Calculated properties

1. C₆H₁₄N₄O₄S₂ (space group No. 2), under an applied pressure of 0.5 GPa: HSE06+D3 calculated electronic band gap 3.6 eV
2. AgOF (space group P-1): r²SCAN shifted to the HSE06 gap calculated optical absorption onset relative to E_g 0.32 eV, direct absorption onset at α = 10 μm⁻¹ 2.36 eV, direct-transition absorption coefficient α(589 nm) 1.1 per μm, limiting efficiency of a 0.5-micrometre-thick solar cell based on the direct absorption spectrum 16.9 %
3. cubic Sc₂O₃ (space group No. 206), Sc-site Si next to Sc-site Si: HSE06 hybrid DFT metastable (2+/+) thermodynamic transition level above the valence band edge 4.95 eV, metastable (2+/+) thermodynamic transition level below the conduction band edge 0.75 eV, metastable (+/0) thermodynamic transition level above the valence band edge 4.86 eV, metastable (+/0) thermodynamic transition level below the conduction band edge 0.84 eV, metastable (0/-) thermodynamic transition level above the valence band edge 5.34 eV, metastable (0/-) thermodynamic transition level below the conduction band edge 0.36 eV
4. C9H6O2 (space group P-1): r²SCAN+rVV10 cell volume per atom 10 Å³ per atom [measured: volume = 10.64 Å³/atom (293 K, diffraction)]